First-principles data

Q: What does DFT (PBEsol) give for Sn6SSeTe4 (space group No. 164)?
A: The lattice constant a is 4.343 Å and the lattice constant c is 21.12 Å.

Task: estimate the HSE06 hybrid DFT result for S substituting for Se (next to 3 Na, 2 Sc and 1 Y) in Na2YScSe4 (space group P2/m) (4.17% S).
Answer: lattice constant a 6.965 Å, lattice constant b 4.020 Å, lattice constant c 7.308 Å, mean distance from the doped site to its 6 nearest neighbours 2.859 Å and change in volume per atom -0.492 %

Task: estimate the HSE06 hybrid DFT result for AgTlTe (space group No. 62).
Answer: lattice constant a 8.756 Å, lattice constant b 4.910 Å, lattice constant c 8.023 Å, density 8.469 g/cm³, mean distance to the nearest neighbour 3.016 Å and shortest distance from Te to its first shell of neighbours 2.831 Å
In experiments on AgTlTe (Pnma), a = 8.754, b = 4.854, c = 7.75 Å (diffraction, on the paper's own axes).

Q: What does r2SCAN meta-GGA give for platinum substituting for iridium in Ti4IrAu (space group No. 123) (1-in-4 replacement)?
A: The lattice constant a is 3.054 Å, the lattice constant c is 10.44 Å, the mean distance from the doped site to its 8 nearest neighbours is 2.704 Å and the change in volume per atom is 0.461 %.

Q: What does r2SCAN meta-GGA give for phosphorus substituting for selenium in Sr2Mn2OSe2F2 (space group No. 139) (1-in-8 replacement)?
A: The lattice constant a is 4.108 Å, the lattice constant c is 18.95 Å, the mean distance from the doped site to its 4 nearest neighbours is 2.551 Å and the change in volume per atom is -1.102 %.

Q: What does r2SCAN meta-GGA give for PdAu4Sn (space group No. 12) (+2.25% (010) biaxial strain)?
A: The lattice constant a is 9.847 Å, the lattice constant b is 4.037 Å, the lattice constant c is 5.789 Å, the density is 15.57 g/cm³, the mean distance to the nearest neighbour is 2.851 Å and the shortest distance from Pd to its first shell of neighbours is 2.868 Å.

Q: What does revPBE give for CrC6O6 (space group Pnma) (remark: it relaxed far from the starting structure)?
A: The lattice constant a is 14.012 Å, the lattice constant b is 12.984 Å and the lattice constant c is 7.499 Å.
Measurements on it find a = 11.769, b = 11.092, c = 6.332 Å (diffraction, on the paper's own axes).

Task: estimate the r2SCAN meta-GGA result for lead substituting for potassium in RbKZnGe (space group No. 38) (1-in-8 replacement).
Answer: lattice constant a 6.087 Å, lattice constant b 10.62 Å, lattice constant c 8.056 Å, mean distance from the doped site to its 15 nearest neighbours 3.778 Å and change in volume per atom -1.087 %

Task: estimate the HSE06+D3 result for K2CuNbS4 (space group No. 70).
Answer: lattice constant a 5.507 Å, lattice constant b 12.704 Å and lattice constant c 22.331 Å
Experiment gives K2CuNbS4 (Fddd) a = 5.585, b = 13.132, c = 23.126 Å (diffraction, on the paper's own axes).

Task: estimate the r2SCAN meta-GGA result for Na4CdAs2 (space group R-3m).
Answer: lattice constant a 5.108 Å and lattice constant c 26.28 Å

Q: What does r2SCAN meta-GGA give for Sr2IrPtGa4 (space group No. 38) (-0.75% (001) biaxial strain)?
A: The lattice constant a is 7.328 Å, the lattice constant b is 4.128 Å, the lattice constant c is 11.33 Å, the density is 8.152 g/cm³, the mean distance to the nearest neighbour is 2.686 Å and the shortest distance from Ir to its first shell of neighbours is 2.545 Å.

Task: estimate the DFT (PBEsol) result for NaAsS2 (space group No. 14).
Answer: lattice constant a 5.812 Å, lattice constant b 11.325 Å, lattice constant c 5.506 Å and cell angle β 91.55 degrees